Task: estimate the DFT-r2SCAN result for Ba4GeSb (Pnma).
Answer: mean Bader charge (Ba) 1.02 e, mean Bader charge (Ge) -2.16 e and mean Bader charge (Sb) -1.94 e

Q: What does r²SCAN+rVV10 shifted to the HSE06 gap give for AgNb2F12 (P-1)?
A: The refractive index at long wavelengths is 1.62, the electronic permittivity is 2.63, the refractive index at 589 nm is 1.64, the birefringence at long wavelengths is 0.082, the birefringence at 589 nm is 0.094 and the Abbe number is 38.

Task: estimate the r²SCAN+U result for MnSc2TeO8 (Cmmm) (at 300 K).
Answer: frequency below which heat is carried in 100 nm grains (50%) 130 cm-1 and frequency below which heat is carried in 100 nm grains (90%) 344 cm-1

Task: estimate the DFT-r2SCAN result for ordered FeAs0.5P1.5 (Pm, monoclinic).
Answer: hole mass (at 23° from a) 1.3 m_e, hole mass (at 18° from [101]) 1.8 m_e and hole mass (along b) 2.2 m_e

Q: What does DFT-r2SCAN give for Mg3Ag3Ga8 (Immm, orthorhombic)?
A: The absorption of a small sphere in water (400 to 700 nm) is 8.2 μm²/μm³ and the absorption of a small sphere in water (700 to 1350 nm) is 2.8 μm²/μm³.

Q: What does DFT-r2SCAN give for Cu2BeSiS4 (I-42m) (at 300 K)?
A: The median free path (heat carriers) is 130 nm, the median speed (heat carriers) is 3.2 km/s and the median lifetime (heat carriers) is 34 ps.

Task: estimate the DFT-r2SCAN result for V8Mn (I4/mmm).
Answer: permittivity at 633 nm (ε1) 1.0 and permittivity at 633 nm (ε2) 27

Task: estimate the DFT-PBEsol result for TiPdIn (Cmcm).
Answer: lowest optical phonon at the zone centre (negative if imaginary) 97.10 cm⁻¹

Q: What does DFT-r2SCAN give for Lu2FeGa8 (P4/mmm, tetragonal)?
A: The states at the Fermi level is 0.32 per eV per atom.

Task: estimate the r²SCAN+U result for Fe2B2O5 (P1).
Answer: hole mass (at 2° from a) 9.0 m_e and hole mass (along [01−1]) 44 m_e

Task: estimate the DFT-r2SCAN result for AlCr5Se8 (F-43m, cubic).
Answer: shear modulus 32.6 GPa, Young's modulus 85.9 GPa, Poisson ratio 0.31, density 5.12 g/cm³, hydrostatic bulk modulus 77.2 GPa and universal anisotropy index 0.18

Q: What does r²SCAN+D4 give for SrCu2O2 (I41/amd, tetragonal) (+1% axial strain in the [001] direction)?
A: The volume is 14 Å³ per atom.

Task: estimate the r²SCAN+U ΔSCF, scaled to measurement result for Sr3SbBO3 (P63/mmc, hexagonal).
Answer: estimated energy of Eu²⁺'s lowest 4f-5d absorption 2.37 eV

Task: estimate the HSE06+SOC result for electron carriers in ordered MoTe1.5Se0.5 (P3m1, trigonal).
Answer: highest power factor over relaxation time (300 K) 15 ×10¹⁰ W/(m K² s), highest power factor over relaxation time (600 K) 37 ×10¹⁰ W/(m K² s) and highest power factor over relaxation time (900 K) 51 ×10¹⁰ W/(m K² s)

Q: What does DFT-r2SCAN give for Cu2MgMnS4 (I-42m, tetragonal)?
A: The states at the Fermi level per eV per atom of its element (Cu 3d) is 0.42, the states at the Fermi level per eV per atom of its element (Mn 3d) is 0.32 and the states at the Fermi level per eV per atom of its element (S 3p) is 0.34.

Q: What does DFT-HSE06 give for TaMoO4 (I41md, tetragonal)?
A: The sizes of the largest moments within atomic spheres (Mo) is 0.55 μB.

Task: estimate the r²SCAN+U result for CuMn2V3(PO4)6 (P1, triclinic).
Answer: largest spin moment within a sphere 4.32 μB

Task: estimate the r²SCAN+rVV10 result for the (10-11) CaMg2Sb2 surface (P-3m1, trigonal) (Mg termination above Sb).
Answer: tensile surface stress averaged over directions 0.4 N/m

Q: What does DFT-HSE06 give for an O vacancy in aragonite calcium carbonate (8d site (0.09, 0.03, 0.82))?
A: The transition level above valence band (+2/+1) is 1.95 eV, the transition level below conduction band (+2/+1) is 4.26 eV, the transition level above valence band (+1/0) is 2.52 eV, the transition level below conduction band (+1/0) is 3.69 eV, the transition level above valence band (0/-1) is 4.94 eV and the transition level below conduction band (0/-1) is 1.28 eV.

Task: estimate the DFT-HSE06 result for substitutional Co on the Al site in O62.5Al25Hf12.5 glass (averaged over sites) (remark: this method failed its lab check; a learned potential made the glass).
Answer: effective correlation energy U (charge 0) 1.83 eV and effective correlation energy U (charge -1) 2.96 eV

Task: estimate the r²SCAN+rVV10 result for NbP (001) [I41md]/KCuO2 (010) [Cmcm].
Answer: shortest distance across 1.75 Å

Q: What does DFT-PBEsol give for pyrite-type silicon(IV) oxide (at a pressure of 3 GPa)?
A: The volume is 7 Å³ per atom.
As measured, SiO2 (P3221) at ambient pressure has a volume of 12.55 Å³/atom (diffraction).

Task: estimate the DFT-r2SCAN result for LaTiTa3O11 (C2, monoclinic).
Answer: hole mass (along b) 1.6 m_e, hole mass (at 6° from a) 6.9 m_e and hole mass (at 6° from the normal to the ab plane) 41 m_e

Task: estimate the PBEsol on HSE06 bands+SOC result for ordered Mg0.5Cd0.5O (R3m, rhombohedral).
Answer: electron mobility at 300 K (mean over directions) 200.7 cm²/(V s), electron mobility at 300 K (in the basal plane) 188.3 cm²/(V s) and electron mobility at 300 K (along c) 225.3 cm²/(V s)